Computed values

[HSE06] 12R-Ba4ZrRu3O12: calculated VBM–CBM gap = 1.33 eV
[HSE06] AgCu5 (P4/mmm): lowest q = 0 optical phonon frequency ν_opt (minus sign if imaginary) = 72.91 1/cm
[r2SCAN] CeCo9Si4 (I4/mcm): silicon 3p occupation number per atom = 3.1, Si 3p-band center vs. EF (occupied states) = -4.39 eV
[r2SCAN] FeGa4 (Im-3m): largest local moment = 1.91 Bohr magnetons, μ_0M_s = 0.25 T, Fermi-level spin polarization magnitude = 66 %, ferromagnetic stabilization energy relative to the lowest competing magnetic order = 216 meV per magnetic atom
[r2SCAN+rVV10] amorphous (TiO2)0.413(HfO2)0.328(ZrO2)0.201(Nb2O5)0.058 (remark: a learned potential made the glass; this method failed its lab check; its conductivities tend to be low): harmonic Allen-Feldman heat conductivity at 300 K = 0.926 W/m·K, thermal diffusivity α at 300 K = 0.363 mm²/s
[rVV10] C4H10NO5Re (Pca21), pressurized to 1 GPa: average volume per atom = 8.8 Å^3/atom [observed: C4H10NO5Re (Pca21) at ambient pressure: volume 9.40 Å³/atom (100 K, diffraction)]
[r2SCAN+U] Cu8Fe2O7 (C2): largest local moment = 3.64 Bohr magnetons, μ_0M_s = 0.00 T, ferromagnetic stabilization energy relative to the lowest competing magnetic order = -230 meV per magnetic atom
[PET-OMAD-S (machine-learned potential)] Sc2ZnAl (P4/mmm): second-order elastic constant C44 = 78.41 GPa, isotropic Poisson ratio (VRH) = 0.249, polycrystalline longitudinal sound velocity = 5.732 km s⁻¹, transverse acoustic velocity vT in polycrystalline form = 3.312 km s⁻¹, elastic Debye temperature θD = 414.6 K
[HSE06] IrRh2In4 (R-3m), (10-11) surface plane, 7.7 Å thick film (remark: doubtful: it includes the strain energy of another functional's geometry): surface energy γ = 1.37 J/m²
[r2SCAN] BePbZnCdS4 (I-4): calculated VBM–CBM gap = 1.35 eV
[HSE06] RuCo4Ni3 (Pmm2), (110) surface plane, 4.1 Å thick film: total magnetic moment per atom = 1.57 Bohr magnetons per atom
[HSE06] Cu2ZrTeSeS (C2/m): calculated lowest direct bandgap = 0.86 eV, calculated E_gap with SO coupling = 0.72 eV, calculated minimum direct band gap with spin-orbit coupling = 0.86 eV